DFT results

1. LiAgS in Fddd: DFT-r2SCAN E_form -0.82 eV/atom
2. K6H2I3Br in C2/m: r2SCAN+rVV10 E_form -1.23 eV/atom
3. BaLaO6I in P312: DFT-PBEsol (remark: doubtful) E_form -2.00 eV/atom
4. NpO2F2 in R-3m: r2SCAN+rVV10 E_form -3.24 eV/atom
5. IrB3 in P6_3/mmc: DFT-r2SCAN E_form -0.02 eV/atom
6. RbNaSe in P4/nmm: r2SCAN+rVV10 E_form -1.31 eV/atom
7. Mg17In12 in I-43m: DFT-r2SCAN E_form -0.09 eV/atom
8. AgCr4SnSe8 in F-43m: DFT-r2SCAN E_form -0.70 eV/atom
9. TiWSi4 in P4/nmm: DFT-PBEsol E_form -0.48 eV/atom
10. K2RaMnV2O8 in P-3m1: r2SCAN+U E_form -2.59 eV/atom
11. NpPS in Cm: DFT-r2SCAN E_form -1.62 eV/atom
12. Sr2LaBiAlO4 in P4/nmm: DFT-PBEsol E_form -2.68 eV/atom
13. NiSO4 in Cmcm: rVV10 E_form -1.21 eV/atom [experimental value: formation enthalpy -872.9 kJ/mol (298.15 K)]
14. CsTlAs in C2/m: r2SCAN+rVV10 E_form -0.41 eV/atom
15. Sc3RhIn2Al3 in P-62m: DFT-r2SCAN E_form -0.68 eV/atom
16. Li2PbGeSe4 in I-42m: WC E_form -0.75 eV/atom
17. TiMoGa in I4/mmm: DFT-r2SCAN E_form -0.32 eV/atom
18. C12H10ClNO2Ru in P-1: r2SCAN+rVV10 E_form -0.19 eV/atom
19. Sr2TiPtO6 in P4/mbm: DFT-r2SCAN E_form -2.61 eV/atom
20. YbZr4S8 in R-3m: DFT-r2SCAN E_form -1.95 eV/atom
21. CaIr3Ga2 in P6/mmm: DFT-r2SCAN E_form -0.55 eV/atom
22. Ba3Ga3Ge2 in Cmcm: DFT-r2SCAN E_form -0.61 eV/atom
23. Ta2Be3Al in P6_3/mmc: DFT-r2SCAN E_form -0.32 eV/atom
24. NpI5 in P-1: r2SCAN+rVV10 E_form -0.80 eV/atom
25. Cs2AgBiCl6 double perovskite in Fm-3m: r2SCAN+rVV10 E_form -1.65 eV/atom
26. Si2H6Se in P43212: r2SCAN+rVV10 E_form -0.09 eV/atom
27. C28H28Br2N2O12 in P-1: r2SCAN+rVV10 E_form -0.40 eV/atom
28. Ba2HgS3 in Pnma: DFT-r2SCAN E_form -1.73 eV/atom
29. Li2SbAs in I-4: DFT-r2SCAN E_form -0.45 eV/atom
30. NiI3 in R-3: DFT (LDA) (remark: doubtful: it includes the strain energy of another functional's geometry) E_form -0.42 eV/atom
31. gamma-CsPbI3 in Pnma: DFT-PBE E_form -1.04 eV/atom [experimental value: formation enthalpy -538.9 kJ/mol (solution calorimetry in DMSO)]
32. C7H16N2O4 in P2_1: r2SCAN+rVV10 E_form -0.47 eV/atom